Computed values

| crystal | symmetry | functional | result | measured |
|---|---|---|---|---|
| Na2Mo3Te3O16 | C2, No. 5 | r2SCANh | calculated minimum direct energy gap 3.69 eV; calculated E_gap with SO coupling 3.58 eV; density 4.80 g/cc; E_compound − E_competing phases 9 meV/atom | band gap = 2.95 eV |
| magnesium ditantalate | P42/mnm, No. 136 | r²SCAN | density 7.81 g/cc; crystal binding energy relative to isolated atoms 6.99 eV per atom | - |
| dihafnium nitride | P42/mnm, No. 136 | SevenNet-l3i5 (machine-learned potential) | volume per atom 15.5 Å^3/atom | - |
| CsCl-type CoGa | - | r²SCAN | elastic tensor component C44 124.9 GPa; intraband plasma frequency ωp (isotropic average) 4.068 eV; ρ0λ averaged over transport directions 15.78 10⁻¹⁶ Ω m²; Voigt-Reuss-Hill Poisson ratio ν_VRH 0.319; longitudinal sound velocity vl (polycrystalline) 5.813 km s⁻¹; aggregate shear-wave velocity VS 2.995 km s⁻¹ | - |
| ScRu2Si | Fm-3m, No. 225 | r²SCAN | density 8.13 g/cc; crystal binding energy relative to isolated atoms 6.03 eV per atom; density of states at the Fermi energy 0.85 per eV per atom | - |
| In3NAsSb | P3m1, No. 156 | SevenNet-0 (machine-learned potential) | compression modulus 51 GPa | - |
| NiRhAl | P3m1, No. 156 | MACE-MPA-0 (machine-learned potential) | compression modulus 168 GPa | - |
| Ag3TeI | Pmm2, No. 25 | HSE06 | calculated band gap 1.04 eV | - |